First-principles data

When beta-CdAg2I4 (I-42m) is calculated with r2SCAN+rVV10 shifted to the HSE06 gap, the refractive index at long wavelengths is 2.13, the electronic permittivity is 4.53, the refractive index at 589 nm is 2.23, the birefringence at long wavelengths is 0.013, the birefringence at 589 nm is 0.016 and the Abbe number is 13.

We ran r2SCAN meta-GGA on Al2ZnIrBa (P4/mmm) and found that its magnetisation is 0.048 T and its spin polarisation at Fermi level is -19 %.

We ran r2SCAN with HSE06 band edges on a Se vacancy defect in MgCu2SiSe3S (Cm) (site 2a at 0.64 0 0.23) and found that its transition level above valence band (+2/0) is 0.49 eV, its transition level below conduction band (+2/0) is 1.72 eV, its transition level above valence band (0/-1) is 1.62 eV, its transition level below conduction band (0/-1) is 0.60 eV, its transition level above valence band (-1/-2) is 1.89 eV and its transition level below conduction band (-1/-2) is 0.32 eV.

When FeBaF6 (R-3m) is calculated with r2SCAN+U, the plasma frequency is 1.38 eV, the rms Fermi velocity is 1.40 ×10⁵ m/s, the resistivity times mean free path is 38.0 ×10⁻¹⁶ Ω m², the lowest plasma frequency is 1.20 eV, the highest plasma frequency is 1.67 eV and the resistivity times mean free path along best axis is 25.8 ×10⁻¹⁶ Ω m².

When brannerite-type V2MgO6 is calculated with r2SCAN meta-GGA (remark: without LO-TO splitting), the top optical phonon is 962 cm-1. As measured, it has a highest zone-centre phonon of 925 cm⁻¹ (powder, Raman).

When CdK3H5 (I4/mcm) is calculated with r2SCAN meta-GGA, the mean electron mass is 0.71 m_e.

When LiCsB2Br8 (R-3) is calculated with r2SCAN+rVV10, the field gradient's asymmetry (B) is 0.00, the quadrupole coupling size (B) is 0.121 MHz and the highest NQR line (B) is 0.061 MHz.

When AlInAsSb (P21/m) is calculated with HSE06 hybrid DFT, the volume is 24 Å³/atom.

We ran r2SCAN meta-GGA on FeMnV2 (P4/mmm) and found that its unscreened plasma energy of free electrons is 4.93 eV, its lowest plasmon is 15.62 eV, its sunlight absorbed by an opaque piece is 44 %, its daylight through a 10 nm film is 23 %, its width of hyperbolic range is 0.00 eV and its mean interband ε2 from 800 to 2500 nm is 31.

When FrYbCl3 (Pm-3m) is calculated with r2SCAN+rVV10, the distance to the next valence band is 0.00 eV.

We ran r2SCAN meta-GGA on GaZnHf4C2 (P-6m2) and found that its states at the Fermi level is 0.37 per eV per atom.

We ran r2SCAN+D4 on the (0001) face of Ta3Si2N6 (R-3m) and found that its surface energy is 0.2 J/m2.

We ran r2SCAN meta-GGA on La3MgPt8 (R3m) and found that its states at the Fermi level is 0.43 per eV per atom.

When a neutral Al vacancy defect in AlSr3As3 (Cmce) (Al-rich) is calculated with r2SCAN+rVV10, the defect formation energy is 3.3 eV.

When GaVNbC (P-3m1) is calculated with r2SCAN meta-GGA, the elastic constant (C11) is 304 GPa, the elastic constant (C12) is 71.1 GPa, the elastic constant (C13) is 153 GPa, the elastic constant (C33) is 282 GPa, the elastic constant (C44) is 142 GPa and the elastic constant (C14) is -9.7 GPa.

We ran DD-r2SCANH with spin-orbit coupling on AlMgLa3S7 (P63) and found that its excess of the least direct gap over the band gap by DD-r2SCANH is 0.29 eV.

We ran r2SCAN+rVV10 on the ZrNI/GeBi2Te4 vdW heterojunction and found that its binding energy is 14.3 meV/Å², its spacing is 3.75 Å and its interface dipole is -0.0963 eV.

We ran r2SCAN with HSE06 band edges on N on O's site in kyawthuite (BiSbO4) (C2/c) (site 8f at 0.19 0.46 0.68) and found that its zero phonon line (electron capture at charge 0) is 2.22 eV, its relaxation energy (electron capture at charge 0) is 1.11 eV, its mean phonon energy (electron capture at charge 0) is 46 meV, its lower bound on the Huang Rhys factor (electron capture at charge 0) is 24.2, its classical barrier to nonradiative capture (electron capture at charge 0) is 0.28 eV and its emission peak if radiative (electron capture at charge 0) is 1.11 eV.

When the (100) face of Y4P3S (I4/mmm) is calculated with r2SCAN meta-GGA, the work function is 3.2 eV.

When Ba2LaFeO6 (Fm-3m) is calculated with r2SCAN meta-GGA (remark: not the ground state; doubtful: two programs disagree under PBEsol), the lowest optical phonon at the zone centre (negative if imaginary) is 51.51 cm⁻¹.

We ran r2SCAN meta-GGA on GaCuTeS (I212121) and found that its elastic constant (C11) is 92.7 GPa, its elastic constant (C12) is 54.6 GPa, its elastic constant (C13) is 52.1 GPa, its elastic constant (C22) is 92.5 GPa, its elastic constant (C23) is 53.7 GPa and its elastic constant (C33) is 93.9 GPa.

When the tetragonal Cu2ZnSiTe4(001)/tetragonal AgAlSe2(101) heterointerface is calculated with r2SCAN+rVV10 with HSE06 band edges, the valence offset (film less substrate) is 0.91 eV and the conduction offset (film less substrate) is -0.53 eV.

When Bi2RhCo (Pmm2) is calculated with r2SCAN+rVV10, the energy above competing phases is 345 meV/atom and the states at Fermi level is 0.67 per eV per atom.

We ran r2SCAN meta-GGA on Al5P2As2Bi (R3m) (-1.5% biaxial strain in the (0001) plane, other dimensions held) and found that its lowest optical phonon at the zone centre (negative if imaginary) is 36.54 cm⁻¹.

We ran r2SCAN meta-GGA on fcc Al and found that its states at the Fermi level per eV per atom of its element (Al 3p) is 0.23.

We ran r2SCAN+rVV10 with HSE06 band edges on the cubic InAs(110)/t-HfO2(100) heterointerface and found that its valence offset (film less substrate) is 2.94 eV and its conduction offset (film less substrate) is -3.07 eV.

When Ba2Bi4Sb (I4/mmm) is calculated with r2SCAN+rVV10, the nearest neighbours (Ba–Sb) is 3.43 Å and the nearest neighbours (Bi–Bi) is 3.43 Å.

When the (11-21) surface of V3IrAl2 (P6/mmm) is calculated with GGA-PBEsol, the surface energy is 2.4 J/m2.

When SnZnCu2Se4 (I-42m) is calculated with r2SCAN with spin–orbit coupling (remark: The undoped crystal's own electrons and holes change the coefficient by 10 μV/K or more up to 10¹⁹ per cm³ at 300 K, up to 10²⁰ at 600 K and up to 10²⁰ at 900 K, and the second set's often at heavier doping and lower temperature too. Those values, of which some even have their sign reversed, hang on the gap, and on giving electrons and holes the same relaxation time. r2SCAN usually makes a gap too narrow. HSE06 gives these bands a gap of 0.57 eV), the undoped conductivity over relaxation time (300 K) is 0.59 ×10¹⁸ per Ω m s, the undoped conductivity over relaxation time (600 K) is 1.9 ×10¹⁸ per Ω m s and the undoped conductivity over relaxation time (900 K) is 4.3 ×10¹⁸ per Ω m s.

When C8H17Cl4N3O4Sn (Ima2) is calculated with HSE06 hybrid DFT, the computed least direct gap is 5.13 eV, the computed band gap with spin-orbit coupling is 5.11 eV and the computed least direct gap with spin-orbit coupling is 5.12 eV.

When Cu2Na2Si4O11 (P-1) is calculated with r2SCAN and HSE06, the highest polar longitudinal frequency is 1234 cm-1.

When Sc5Se8 (C2/m) is calculated with r2SCAN+rVV10, the mean Bader basin volume (Sc) is 10.6 Å³ and the mean Bader basin volume (Se) is 33.1 Å³.